Computed values

Q: What does PBEsol+D3(BJ) give for a sheet of BeCl2 (P-3m1) (4 layers)?
A: The cleavage energy is 0.31 J/m².

Task: estimate the PET-OMAD-S (machine-learned potential) result for osbornite (TiN) ([111] axis strained uniaxially by +2.4%) (remark: without LO-TO splitting).
Answer: top optical phonon 525 cm⁻¹

Task: estimate the DFT-r2SCAN result for the (111) surface plane of HfIr₂Pt (#123).
Answer: surface energy 2.59 J/m²

Q: What does DFT-r2SCAN give for MgMnFeOsO6 (R3)?
A: The volume is 10.5 Å³ per atom.

Task: estimate the DFT-PBEsol result for NiGa (#166).
Answer: volume 11.9 Å³ per atom
Measurements on NiGa (Pm-3m) find a volume of 12.02 Å³/atom (diffraction).

Q: What does DFT-HSE06 give for Na3LaI6 (R3)?
A: The calculated least direct gap is 4.52 eV.

Q: What does r²SCAN+rVV10 give for Ca₅Pb₃ (#193)?
A: The energy of formation is -0.67 eV per atom.

Task: estimate the PET-OMAD-S (machine-learned potential) result for ordered Mg₀.₅Cd₀.₅Te (#8).
Answer: bulk modulus 37 GPa

Task: estimate the DFT-r2SCAN result for Cs₂CaLaBr₆ (#160).
Answer: density 3.92 g/cm³, energy above competing phases 47 meV/atom and cohesive energy 3.66 eV/atom

Task: estimate the MACE-MPA-0 (machine-learned potential) result for NbSiC2 (P3m1).
Answer: lowest optical phonon at the zone centre (negative if imaginary) 121.0 cm⁻¹

Task: estimate the GW (G0W0@PBE) result for ordered Si₀.₅Sn₀.₅ (#156).
Answer: calculated band gap 0.81 eV

Q: What does DFT-r2SCAN give for MnBe₂ (#227)?
A: The energy of formation is -0.24 eV per atom.